compound & space group & system & method & remark & result & experiment \\
\hline
AlB2N2P & I-4m2 & - & r²SCAN & - & hole effective mass (harmonic mean over directions) 0.394 m_e & - \\
YZnH & P4/nmm & - & GGA-PBEsol & - & mass density 5.16 g/cm³; D(EF) 0.38 per eV per atom & - \\
CaSbAsO6 & P312 & - & r²SCAN & - & formation energy -1.99 eV per atom & - \\
CsCl-type rhodium aluminide & - & at 6 GPa & PET-OMAD-S (machine-learned potential) & without LO-TO splitting & maximum zone-center phonon frequency (no LO-TO splitting) 300 cm⁻¹ & - \\
TiAgAl & I4mm & on the lattice of TiCuAl & GGA-PBEsol & - & ρ(300 K) 12.2 uOhm cm & - \\
LiBiSb2 & P-3m1 & wavelength: 350, thickness: 10 & GGA-PBEsol & - & minimum plasma energy over polarizations 9.43 eV; intermediate-to-maximum principal plasma frequency ratio 0.87; width of the transparency window above the lowest plasmon 0.07 eV; R(350 nm) 88 %; −ε′/ε″ (350 nm) 5.72; L* value 98 & - \\
Ta5NbN3 & Cm & -2% biaxial strain in the (001) plane & r²SCAN & - & density of states within about 0.2 eV of the Fermi energy 0.334 states/eV per atom; average in-plane stress (tensile positive) -10.29 GPa & - \\
Li6O2ClBr & P4/mmm & - & GW (G₀W₀@PBE) & - & calculated bandgap 6.73 eV & - \\
fluorite-type PtGa2 & Fm-3m & +3.38% shear strain between [110] and [001] & GGA-PBE & - & density of states within about 0.2 eV of the Fermi energy 0.420 states/eV per atom; mean carrier speed at the Fermi energy 9.709 10⁵ m/s; energy relative to the unstrained structure 1.993 meV per atom; stress in shear 1.020 GPa & - \\
Ba2Pt3 & Cmce & - & r2SCAN+rVV10 & - & mass density 11.54 g/cm³; energy above the lowest-energy combination of other phases -19 meV per atom; cohesive energy per atom 5.44 eV per atom; D(EF) 0.26 per eV per atom & - \\
Ru2Al3 & I4/mmm & on the lattice of W2Al3 & PBE+SOC & - & density of states within about 0.2 eV of the Fermi energy 0.300 states/eV per atom & - \\
Cs2Sn4Se9 & P1 & - & HSE & - & calculated smallest direct gap 1.67 eV & - \\
Li2PdPt & P-3m1 & - & r²SCAN & - & formation energy -0.53 eV per atom & - \\
AlB2-type HfB2 & P6/mmm & at 5 GPa & r²SCAN & - & lowest optical phonon frequency at Γ (imaginary shown as negative) 458.6 cm⁻¹; phonon-limited basal-plane resistivity at room temperature 4.366 uOhm cm; phonon-induced electrical resistivity in the c direction at room temperature 5.290 uOhm cm; λep 0.130; electronic mean free path ℓ at room temperature 49.02 nm & HfB2 (P6/mmm) at ambient pressure: resistivity 10 μΩ cm; HfB2 (hexagonal, P6/mmm) at ambient pressure: resistivity 9 μΩ cm \\
NaLiMnO2 & Amm2 & - & GGA-PBEsol & - & cell volume per atom 12.0 Å^3/atom & - \\
Sn3(BO3)F3 & R3 & - & r2SCAN+rVV10 & - & net magnetic moment μ 0.00 μB/atom & - \\
ZrSiC2 & P3m1 & +2.4% uniaxial strain along [11-20], other dimensions held & rSCAN & - & hole effective mass (harmonic mean over directions) 0.341 m_e & - \\
CsTiBr3 & Cmcm & - & r2SCAN+rVV10 & - & formation energy -1.72 eV per atom & - \\
Mn5Co3As4 & Pm & - & r²SCAN & - & formation energy -0.30 eV per atom & - \\
rock-salt TiC & Fm-3m & +1.2% biaxial strain in the (001) plane & r²SCAN & - & ρ(300 K) 12.9 uOhm cm & unstrained TiC (NaCl type, Fm-3m): resistivity 52 μΩ cm (298 K) \\
potassium tetrathiovanadate (K3VS4) & I-43m & - & HSE & - & calculated smallest direct gap 2.46 eV & - \\
Fe2NiB & Pnma & - & PBEsol+DMFT at 600 K with a fixed double counting, paramagnetic & - & band gap of the paramagnetic state from DMFT 0.0 eV; DMFT mass renormalization 2.6; γ_DMFT per f.u. 48.8 mJ/(mol K²); maximum DMFT instantaneous local moment √⟨m_z²⟩ 2.11 μ_B; largest long-lived local moment of the paramagnet along a single axis from dynamical mean-field theory 1.2 μ_B & - \\
potassium iodate (KIO3) & R3c & - & DD-RSH-CAM with spin-orbit coupling & - & calculated DD-RSH-CAM minimum direct gap minus fundamental gap 0.00 eV & - \\
Ba–O in 20 nm of Ga18In18N36 & - & - & VASP (PBE+U) & - & trap level above the valence band edge 0.6068 eV; capture barrier for electrons 0.234 eV; log₁₀ τ_SRH -7.93 s; log₁₀ of the internal quantum efficiency ηi at J = 10 A/cm² -1.45 % & - \\
2H-lead iodide & - & - & r²SCAN & - & r2SCAN high-frequency relative permittivity 5.72 & electronic permittivity 6.1 (2H, in the basal plane) \\
Ba(N3)2 & Fddd & - & r²SCAN & - & mass density 3.05 g/cm³; energy above the lowest-energy combination of other phases 65 meV per atom; cohesive energy per atom 4.63 eV per atom & Ba(N3)2 (P21/m): density 3.22 g/cm³ \\
BaBe2N2 & I4/mcm & on the lattice of SrBe2N2 & LAK & - & calculated min. direct gap 2.334 eV & - \\
boron arsenide (BAs) & R3m & Be dopant on a B site & the study of a defect (r2SCAN, against HSE06's band edges) & - & ΔHf of the defect at EF = E_VBM + Eg/2 in its most favorable growth limit 0.20 eV & - \\
NaLiO & F-43m & - & GGA-PBEsol & - & frequency of the highest optical mode at Γ in the computed cell 471.3 cm⁻¹ & - \\
BeBr2 & P42/nmc & - & rev-vdW-DF2 & - & cell volume per atom 23.8 Å^3/atom & BeBr2 (Ibam): volume 26.77 Å³/atom (diffraction) \\
calcium chloride (CaCl2) & Fd-3m & - & DFT-LDA & - & cell volume per atom 28.4 Å^3/atom & CaCl2 (Pnnm): volume 28.09 Å³/atom (diffraction) \\
Tm2Mg3S5 & R-3m & - & GGA-PBE & - & mass density 5.04 g/cm³; energy above the lowest-energy combination of other phases 74 meV per atom; D(EF) 0.27 per eV per atom & - \\